Computed values

Crystal, Space group, System, observed, Method, Remark, Maximum zone-center phonon frequency (no LO-TO splitting) [cm⁻¹]
Rb2Se, Fdd2, -, -, PBEsol, without LO-TO splitting, 115
Co1 Fe2, #139, at 16 GPa, -, MACE-MPA-0 (machine-learned potential), without LO-TO splitting, 288
LaCuGaAl2, Imm2, -, -, MACE-MPA-0 (machine-learned potential), without LO-TO splitting, 301
O2 Sr1, #63, [100] axis strained uniaxially by -3%, "unstrained O2 Sr1 (I4/mmm): highest zone-centre phonon = 865 cm⁻¹ (powder, Raman)", r²SCAN+D4, without LO-TO splitting, 883
CoCN2, P63/mmc, "-3% biaxial strain in the (0001) plane, other dimensions held", -, PET-OMAD-S (machine-learned potential), without LO-TO splitting, 1941
BiAsSe3, P21/m, -, -, PET-MAD-S 1.6 (machine-learned potential), without LO-TO splitting, 227
stannite Cu2HgGeS4, I-42m, +0.5% biaxial strain in the (110) plane, -, r2SCAN, without LO-TO splitting, 369
alpha-K3NiO2, -, -, -, r2SCAN, has imaginary modes; without LO-TO splitting, 677